r2SCAN meta-GGA gives YScPdZn [P4mm, #99] a Drude plasma frequency of 4.30 eV, an RMS Fermi velocity of 4.89 ×10⁵ m/s, a bulk resistivity × electron mean free path of 13.4 ×10⁻¹⁶ Ω m², a minimum unscreened plasma frequency of 3.79 eV, a Drude plasma energy (maximum over directions) of 4.53 eV and an electrical resistivity times electron mean free path (ρ·λ) for transport along the best axis of 12.3 ×10⁻¹⁶ Ω m².
r2SCAN meta-GGA gives Fe4CoGa [P4/mmm] a Drude plasma frequency of 5.56 eV, an RMS Fermi velocity of 5.14 ×10⁵ m/s, a bulk resistivity × electron mean free path of 11.3 ×10⁻¹⁶ Ω m², a minimum unscreened plasma frequency of 5.46 eV, a Drude plasma energy (maximum over directions) of 5.61 eV and an electrical resistivity times electron mean free path (ρ·λ) for transport along the best axis of 10.5 ×10⁻¹⁶ Ω m².
r2SCAN meta-GGA gives Cu4TeSe3 [Pmn21, #31] a Drude plasma frequency of 3.78 eV, an RMS Fermi velocity of 4.04 ×10⁵ m/s, a bulk resistivity × electron mean free path of 15.0 ×10⁻¹⁶ Ω m², a minimum unscreened plasma frequency of 3.63 eV, a Drude plasma energy (maximum over directions) of 4.06 eV and an electrical resistivity times electron mean free path (ρ·λ) for transport along the best axis of 13.0 ×10⁻¹⁶ Ω m².
r2SCAN meta-GGA gives Sc5ZrRh4 [P4/mmm, #123] a Drude plasma frequency of 3.51 eV, an RMS Fermi velocity of 4.11 ×10⁵ m/s, a bulk resistivity × electron mean free path of 18.1 ×10⁻¹⁶ Ω m², a minimum unscreened plasma frequency of 2.55 eV, a Drude plasma energy (maximum over directions) of 3.90 eV and an electrical resistivity times electron mean free path (ρ·λ) for transport along the best axis of 15.3 ×10⁻¹⁶ Ω m².
r2SCAN meta-GGA predicts that MgRu6As4 [P-6m2, #187] has a Drude plasma frequency of 3.11 eV, an RMS Fermi velocity of 3.60 ×10⁵ m/s, a bulk resistivity × electron mean free path of 19.2 ×10⁻¹⁶ Ω m², a minimum unscreened plasma frequency of 2.69 eV, a Drude plasma energy (maximum over directions) of 3.81 eV and an electrical resistivity times electron mean free path (ρ·λ) for transport along the best axis of 12.1 ×10⁻¹⁶ Ω m².
r2SCAN meta-GGA predicts that Ca3Ag(CO3)4 [C2] has a Drude plasma frequency of 0.51 eV, an RMS Fermi velocity of 0.91 ×10⁵ m/s, a bulk resistivity × electron mean free path of 190 ×10⁻¹⁶ Ω m², a minimum unscreened plasma frequency of 0.40 eV, a Drude plasma energy (maximum over directions) of 0.59 eV and an electrical resistivity times electron mean free path (ρ·λ) for transport along the best axis of 145 ×10⁻¹⁶ Ω m².
r²SCAN+rVV10 predicts that Cs3YTh2Te6 [C2/m, #12] has a Drude plasma frequency of 2.30 eV, an RMS Fermi velocity of 3.88 ×10⁵ m/s, a bulk resistivity × electron mean free path of 36.8 ×10⁻¹⁶ Ω m², a minimum unscreened plasma frequency of 1.22 eV, a Drude plasma energy (maximum over directions) of 2.68 eV and an electrical resistivity times electron mean free path (ρ·λ) for transport along the best axis of 27.1 ×10⁻¹⁶ Ω m².
r2SCAN meta-GGA gives Rh2SiAs [Pmn21, #31] a Drude plasma frequency of 3.64 eV, an RMS Fermi velocity of 7.00 ×10⁵ m/s, a bulk resistivity × electron mean free path of 26.4 ×10⁻¹⁶ Ω m², a minimum unscreened plasma frequency of 2.42 eV, a Drude plasma energy (maximum over directions) of 4.89 eV and an electrical resistivity times electron mean free path (ρ·λ) for transport along the best axis of 14.7 ×10⁻¹⁶ Ω m².
r2SCAN meta-GGA predicts that Zr2Ti3Nb2 [C2/m] has a Drude plasma frequency of 2.89 eV, an RMS Fermi velocity of 2.30 ×10⁵ m/s, a bulk resistivity × electron mean free path of 14.7 ×10⁻¹⁶ Ω m², a minimum unscreened plasma frequency of 2.79 eV, a Drude plasma energy (maximum over directions) of 3.05 eV and an electrical resistivity times electron mean free path (ρ·λ) for transport along the best axis of 13.8 ×10⁻¹⁶ Ω m².
r2SCAN meta-GGA gives Ni3In2Se2 [R-3m] a Drude plasma frequency of 3.13 eV, an RMS Fermi velocity of 3.45 ×10⁵ m/s, a bulk resistivity × electron mean free path of 19.0 ×10⁻¹⁶ Ω m², a minimum unscreened plasma frequency of 2.48 eV, a Drude plasma energy (maximum over directions) of 3.40 eV and an electrical resistivity times electron mean free path (ρ·λ) for transport along the best axis of 16.3 ×10⁻¹⁶ Ω m².
r2SCAN meta-GGA gives GdMgAg [P-62m, #189] a Drude plasma frequency of 1.97 eV, an RMS Fermi velocity of 2.38 ×10⁵ m/s, a bulk resistivity × electron mean free path of 34.6 ×10⁻¹⁶ Ω m², a minimum unscreened plasma frequency of 1.77 eV, a Drude plasma energy (maximum over directions) of 2.31 eV and an electrical resistivity times electron mean free path (ρ·λ) for transport along the best axis of 26.9 ×10⁻¹⁶ Ω m².
r2SCAN meta-GGA gives Zr6RuPd [I4/mmm, #139] a Drude plasma frequency of 3.84 eV, an RMS Fermi velocity of 3.40 ×10⁵ m/s, a bulk resistivity × electron mean free path of 12.2 ×10⁻¹⁶ Ω m², a minimum unscreened plasma frequency of 3.43 eV, a Drude plasma energy (maximum over directions) of 4.03 eV and an electrical resistivity times electron mean free path (ρ·λ) for transport along the best axis of 11.0 ×10⁻¹⁶ Ω m².
r2SCAN meta-GGA gives ScTiCoRu [F-43m, #216] a Drude plasma frequency of 3.74 eV, an RMS Fermi velocity of 4.85 ×10⁵ m/s and a bulk resistivity × electron mean free path of 18.2 ×10⁻¹⁶ Ω m².
r2SCAN meta-GGA gives Ag5Pb2O6 [P-31m, #162] a Drude plasma frequency of 2.43 eV, an RMS Fermi velocity of 6.02 ×10⁵ m/s, a bulk resistivity × electron mean free path of 49.8 ×10⁻¹⁶ Ω m², a minimum unscreened plasma frequency of 1.96 eV, a Drude plasma energy (maximum over directions) of 2.64 eV and an electrical resistivity times electron mean free path (ρ·λ) for transport along the best axis of 42.1 ×10⁻¹⁶ Ω m².
r2SCAN meta-GGA gives Sc8Co2In [C2/m, #12] a Drude plasma frequency of 1.56 eV, an RMS Fermi velocity of 1.67 ×10⁵ m/s, a bulk resistivity × electron mean free path of 37.0 ×10⁻¹⁶ Ω m², a minimum unscreened plasma frequency of 1.02 eV, a Drude plasma energy (maximum over directions) of 2.02 eV and an electrical resistivity times electron mean free path (ρ·λ) for transport along the best axis of 23.1 ×10⁻¹⁶ Ω m².
r2SCAN meta-GGA gives Mg3In2Sn2 [C2/m, #12] a Drude plasma frequency of 5.00 eV, an RMS Fermi velocity of 8.90 ×10⁵ m/s, a bulk resistivity × electron mean free path of 18.5 ×10⁻¹⁶ Ω m², a minimum unscreened plasma frequency of 4.17 eV, a Drude plasma energy (maximum over directions) of 5.55 eV and an electrical resistivity times electron mean free path (ρ·λ) for transport along the best axis of 15.7 ×10⁻¹⁶ Ω m².
r2SCAN meta-GGA gives HfPdSn [P63mc, #186] a Drude plasma frequency of 2.00 eV, an RMS Fermi velocity of 3.99 ×10⁵ m/s, a bulk resistivity × electron mean free path of 58.7 ×10⁻¹⁶ Ω m², a minimum unscreened plasma frequency of 1.49 eV, a Drude plasma energy (maximum over directions) of 2.21 eV and an electrical resistivity times electron mean free path (ρ·λ) for transport along the best axis of 51.5 ×10⁻¹⁶ Ω m².
r²SCAN+rVV10 predicts that Sr7Bi3N2 [Cmmm] has a Drude plasma frequency of 1.64 eV, an RMS Fermi velocity of 2.39 ×10⁵ m/s, a bulk resistivity × electron mean free path of 50.1 ×10⁻¹⁶ Ω m², a minimum unscreened plasma frequency of 1.39 eV, a Drude plasma energy (maximum over directions) of 1.85 eV and an electrical resistivity times electron mean free path (ρ·λ) for transport along the best axis of 42.2 ×10⁻¹⁶ Ω m².
r2SCAN meta-GGA gives V2GaN [R-3m, #166] a Drude plasma frequency of 3.07 eV, an RMS Fermi velocity of 2.60 ×10⁵ m/s, a bulk resistivity × electron mean free path of 14.7 ×10⁻¹⁶ Ω m², a minimum unscreened plasma frequency of 1.49 eV, a Drude plasma energy (maximum over directions) of 3.61 eV and an electrical resistivity times electron mean free path (ρ·λ) for transport along the best axis of 10.8 ×10⁻¹⁶ Ω m².
r2SCAN meta-GGA predicts that Cs2YHg3F12 [R-3m, #166] has a Drude plasma frequency of 1.32 eV, an RMS Fermi velocity of 2.86 ×10⁵ m/s, a bulk resistivity × electron mean free path of 81.3 ×10⁻¹⁶ Ω m², a minimum unscreened plasma frequency of 0.04 eV, a Drude plasma energy (maximum over directions) of 1.61 eV and an electrical resistivity times electron mean free path (ρ·λ) for transport along the best axis of 54.2 ×10⁻¹⁶ Ω m².
r2SCAN meta-GGA gives AgAu7Ga2 [I4/mmm] a Drude plasma frequency of 7.46 eV, an RMS Fermi velocity of 11.7 ×10⁵ m/s, a bulk resistivity × electron mean free path of 10.7 ×10⁻¹⁶ Ω m², a minimum unscreened plasma frequency of 7.45 eV, a Drude plasma energy (maximum over directions) of 7.46 eV and an electrical resistivity times electron mean free path (ρ·λ) for transport along the best axis of 10.6 ×10⁻¹⁶ Ω m².
r2SCAN meta-GGA predicts that ZrAu4Al2 [Pnma] has a Drude plasma frequency of 3.64 eV, an RMS Fermi velocity of 5.16 ×10⁵ m/s, a bulk resistivity × electron mean free path of 20.4 ×10⁻¹⁶ Ω m², a minimum unscreened plasma frequency of 2.76 eV, a Drude plasma energy (maximum over directions) of 4.89 eV and an electrical resistivity times electron mean free path (ρ·λ) for transport along the best axis of 12.0 ×10⁻¹⁶ Ω m².
r2SCAN meta-GGA predicts that Zr2Tc [Cmcm, #63] has a Drude plasma frequency of 4.72 eV, an RMS Fermi velocity of 5.03 ×10⁵ m/s, a bulk resistivity × electron mean free path of 11.9 ×10⁻¹⁶ Ω m², a minimum unscreened plasma frequency of 3.51 eV, a Drude plasma energy (maximum over directions) of 5.22 eV and an electrical resistivity times electron mean free path (ρ·λ) for transport along the best axis of 9.60 ×10⁻¹⁶ Ω m².
r2SCAN meta-GGA gives Ti2NiCu [P4/mmm, #123] a Drude plasma frequency of 3.69 eV, an RMS Fermi velocity of 2.82 ×10⁵ m/s, a bulk resistivity × electron mean free path of 11.4 ×10⁻¹⁶ Ω m², a minimum unscreened plasma frequency of 2.96 eV, a Drude plasma energy (maximum over directions) of 4.01 eV and an electrical resistivity times electron mean free path (ρ·λ) for transport along the best axis of 9.75 ×10⁻¹⁶ Ω m².
r2SCAN meta-GGA predicts that Fe5SiC [Cmc21] has a Drude plasma frequency of 2.23 eV, an RMS Fermi velocity of 2.06 ×10⁵ m/s, a bulk resistivity × electron mean free path of 23.9 ×10⁻¹⁶ Ω m², a minimum unscreened plasma frequency of 1.89 eV, a Drude plasma energy (maximum over directions) of 2.65 eV and an electrical resistivity times electron mean free path (ρ·λ) for transport along the best axis of 16.6 ×10⁻¹⁶ Ω m².
r2SCAN meta-GGA gives BaRhAgSn2 [I-4m2, #119] a Drude plasma frequency of 4.37 eV, an RMS Fermi velocity of 5.12 ×10⁵ m/s, a bulk resistivity × electron mean free path of 13.9 ×10⁻¹⁶ Ω m², a minimum unscreened plasma frequency of 4.25 eV, a Drude plasma energy (maximum over directions) of 4.43 eV and an electrical resistivity times electron mean free path (ρ·λ) for transport along the best axis of 12.6 ×10⁻¹⁶ Ω m².
r2SCAN meta-GGA predicts that Ni2Pd5Cu [I4/mmm, #139] has a Drude plasma frequency of 4.41 eV, an RMS Fermi velocity of 3.82 ×10⁵ m/s, a bulk resistivity × electron mean free path of 10.7 ×10⁻¹⁶ Ω m², a minimum unscreened plasma frequency of 4.02 eV, a Drude plasma energy (maximum over directions) of 5.09 eV and an electrical resistivity times electron mean free path (ρ·λ) for transport along the best axis of 7.92 ×10⁻¹⁶ Ω m².
r2SCAN meta-GGA predicts that EuCu2Ge2 [I4/mmm, #139] has a Drude plasma frequency of 4.39 eV, an RMS Fermi velocity of 5.21 ×10⁵ m/s, a bulk resistivity × electron mean free path of 13.7 ×10⁻¹⁶ Ω m², a minimum unscreened plasma frequency of 4.04 eV, a Drude plasma energy (maximum over directions) of 5.02 eV and an electrical resistivity times electron mean free path (ρ·λ) for transport along the best axis of 11.0 ×10⁻¹⁶ Ω m².
r2SCAN meta-GGA predicts that Zr2NiGa8 [P4/mmm, #123] has a Drude plasma frequency of 4.58 eV, an RMS Fermi velocity of 6.52 ×10⁵ m/s, a bulk resistivity × electron mean free path of 16.2 ×10⁻¹⁶ Ω m², a minimum unscreened plasma frequency of 3.36 eV, a Drude plasma energy (maximum over directions) of 5.08 eV and an electrical resistivity times electron mean free path (ρ·λ) for transport along the best axis of 13.4 ×10⁻¹⁶ Ω m².
r2SCAN meta-GGA gives Ba8Ag2Au [C2/m, #12] a Drude plasma frequency of 1.50 eV, an RMS Fermi velocity of 2.40 ×10⁵ m/s, a bulk resistivity × electron mean free path of 56.1 ×10⁻¹⁶ Ω m², a minimum unscreened plasma frequency of 1.18 eV, a Drude plasma energy (maximum over directions) of 1.88 eV and an electrical resistivity times electron mean free path (ρ·λ) for transport along the best axis of 36.5 ×10⁻¹⁶ Ω m².
In the lab, TiSe2 (P-3m1) shows a plasma energy of 0.992 eV (single crystal, in the basal plane, 300 K, Drude-Lorentz fit to infrared reflectance). r²SCAN+rVV10 predicts that TiSe2 (titanium diselenide) [P63mc, #186] has a Drude plasma frequency of 1.55 eV, an RMS Fermi velocity of 3.03 ×10⁵ m/s, a bulk resistivity × electron mean free path of 78.3 ×10⁻¹⁶ Ω m², a minimum unscreened plasma frequency of 0.20 eV, a Drude plasma energy (maximum over directions) of 1.90 eV and an electrical resistivity times electron mean free path (ρ·λ) for transport along the best axis of 52.8 ×10⁻¹⁶ Ω m².
r2SCAN meta-GGA gives Sc2Pt2Ga3Sn [Cm, #8] a Drude plasma frequency of 3.63 eV, an RMS Fermi velocity of 5.90 ×10⁵ m/s, a bulk resistivity × electron mean free path of 23.8 ×10⁻¹⁶ Ω m², a minimum unscreened plasma frequency of 2.79 eV, a Drude plasma energy (maximum over directions) of 4.30 eV and an electrical resistivity times electron mean free path (ρ·λ) for transport along the best axis of 17.4 ×10⁻¹⁶ Ω m².